Calculated properties

Compound	Space group	Case	Functional	Remark	Result	experiment
RaBaZnN2	P4/mmm	carriers: both	HSE06 with spin-orbit coupling where it matters, averaged at 300 K	-	⟨m_h*⟩ (HSE06) 0.77 m_0	-
trigonal BeZnSeTe	P3m1, no. 156	+1.5% biaxial strain in the (0001) plane	DFT (PBEsol)	-	lattice constant a 4.025 Å; c-axis lattice parameter 6.484 Å; density 5.128 g/cm^3; average nearest-neighbor distance 2.346 Å; distance from beryllium to the closest atom in its first coordination shell 2.228 Å; maximum first-shell bond length around beryllium 2.461 Å	-
cubic KZnF3	-	at 12 GPa	DFT (PBEsol)	-	K_0 134 GPa	KZnF3 (perovskite, Pm-3m) at ambient pressure: bulk modulus = 79.97 GPa (295 K, adiabatic, ultrasonic pulse)
fluorite CaF2	-	at 16 GPa	PET-OMAD-S (machine-learned potential)	-	cell volume per atom 11.6 Å3/atom	CaF2 (Fm-3m) at ambient pressure: volume = 13.59 Å³/atom (diffraction)
tetragonal intermetallic Na2Pt	I4/mcm, no. 140	-	DFT (PBE)	-	density 5.66 g/cm^3; cohesive energy (E_coh) 2.74 eV/atom; total DOS at the Fermi energy 0.41 per eV per atom	-
monoclinic Be2BP5O16	P2, no. 3	-	r2SCAN+rVV10	-	E_form -2.50 eV/atom	-
rhombohedral lithium yttrium sulfide LiYS2	R-3m, no. 166	-	PET-OMAD-S (machine-learned potential)	-	cell volume per atom 19.6 Å3/atom	-
rock salt BaO	Fm-3m, no. 225	-	DFT (PBEsol)	-	cell volume per atom 20.9 Å3/atom	-
(001)-oriented pyrite-type NiS2 surface	Pa-3, no. 205	11.0 Å film	DFT (PBEsol)	-	surface energy per unit area 0.34 J/m²	-
tetragonal scandium aluminum nitride Sc2AlN3	I4/mmm, no. 139	-	PBEsol on HSE06 bands with spin–orbit coupling	-	isotropically averaged electron mobility μ_e at 300 K 432.4 cm2/V·s; electron mobility in the ab plane at 300 K 611.2 cm2/V·s; 300 K electron mobility along the crystallographic c-axis 74.92 cm2/V·s; μ_h (300 K, directional average) 256.9 cm2/V·s; 300 K ab-plane hole mobility μ_h 297.8 cm2/V·s; hole mobility μ_h along [001] at 300 K 175.3 cm2/V·s	-
cubic manganese aluminum carbide Mn3AlC	Pm-3m, no. 221	-1.6% uniaxial strain along [110]	MACE-MPA-0 (machine-learned potential)	-	cell volume per atom 11.2 Å3/atom	-
fcc NbH2	-	-1.2% uniaxial strain along [001]	DFT (PBEsol)	-	density 6.864 g/cm^3; average nearest-neighbor distance 1.954 Å; distance from niobium to the closest atom in its first coordination shell 1.954 Å; maximum first-shell bond length around niobium 1.954 Å; average transverse strain 0.403 %	-
tetragonal titanium tantalum niobium carbide TiTa2NbC4	I-4m2, no. 119	-	r2SCAN+SOC	-	computed energy gap 0.00 eV	-
rock salt LaSb	Fm-3m, no. 225	-	DFT (r2SCAN)	-	electronic density of states near the Fermi level (within about 0.2 eV) 0.071 states/eV per atom; Hill-averaged shear modulus G_H 32.76 GPa; isotropic Young's modulus in the Voigt–Reuss–Hill (VRH) scheme 82.08 GPa; stiffness matrix element C11 132.2 GPa; stiffness matrix element C12 16.94 GPa; stiffness matrix element C44 22.01 GPa	-
B3 AlAs	-	-2.4% uniaxial strain along [110]	GFN1-xTB (tight binding)	-	cell volume per atom 21.5 Å3/atom	unstrained AlAs (F-43m): volume = 22.67 Å³/atom (diffraction)
rhombohedral potassium lead selenide K2Pb2Se3	R3, no. 146	-	hybrid DFT (HSE06)	-	computed energy gap 2.03 eV	-
tetragonal ordered AlAs0.5Sb0.5	P-4m2, no. 115	+2.4% uniaxial strain along [001]	DFT (PBEsol)	-	cell volume per atom 26.2 Å3/atom	-
CsV2F7	Cmcm	-	r2SCAN+rVV10	-	cell volume per atom 15.6 Å3/atom	-
orthorhombic lanthanum magnesium aluminum sulfide LaMgAlS4	Ama2, no. 40	-	DFT (r2SCAN)	-	cell volume per atom 22.9 Å3/atom	-
La2CoReO6	P21/c	-	DFT (r2SCAN)	-	maximum magnetic moment on an individual atom 2.47 μ_B; saturation magnetic polarisation J_s 0.00 T; energy by which FM order is favored over the best competing order -72 meV per magnetic atom	-
rhombohedral PbCN2	R-3m, no. 166	on the lattice of CaCN2	DFT (PBEsol)	-	computed minimum direct band gap 1.579 eV	-
trigonal Ba4MoO4(PO4)2	P-3m1, no. 164	-	DFT (r2SCAN)	-	E_form -2.98 eV/atom	-
CaMoO3	Pnma	wavelength: 633, thickness: 10	PBEsol, for the best-conducting or the mean polarisation	-	E_pl of the lowest plasmon mode (best-conducting or average polarization) 2.26 eV	-
hexagonal yttrium oxide Y2O3	P6/mmm, no. 191	started as P-62m	DFT (PBEsol)	-	ε_s 11.1	Y2O3 (cubic, Ia-3): static permittivity = 15
hcp Cd	-	at 3 GPa	DFT (PBEsol)	-	lowest zone-center optical phonon frequency (negative if imaginary) 48.15 cm⁻¹	-
hexagonal close-packed La	-	-2.25% biaxial strain in the (10-10) plane, other dimensions held	DFT (PBEsol)	doubtful	⟨v_F⟩ 3.544 10⁵ m/s	-
monoclinic ordered Sn0.5Ge0.5I2	P21, no. 4	-	DFT (r2SCAN)	-	electronic contribution to the dielectric constant from r2SCAN 8.42	-
LuTiNi2H6	Amm2	-	DFT (r2SCAN)	-	density 7.55 g/cm^3; cohesive energy (E_coh) 3.67 eV/atom; total DOS at the Fermi energy 0.27 per eV per atom	-
Li4BaS3	I-42m	-	DFT (r2SCAN)	-	cell volume per atom 21.4 Å3/atom	-
monoclinic BaReO3N	P21/c, no. 14	-	hybrid DFT (HSE06)	-	computed energy gap 5.02 eV	-
cubic intermetallic LaMg3	Fm-3m, no. 225	-	DFT (PBE)	-	magnetic moment 0.00 Bohr magnetons per atom	-
hexagonal RhSeI	P63mc, no. 186	-	DFT (PBE)	-	cell volume per atom 27.7 Å3/atom	-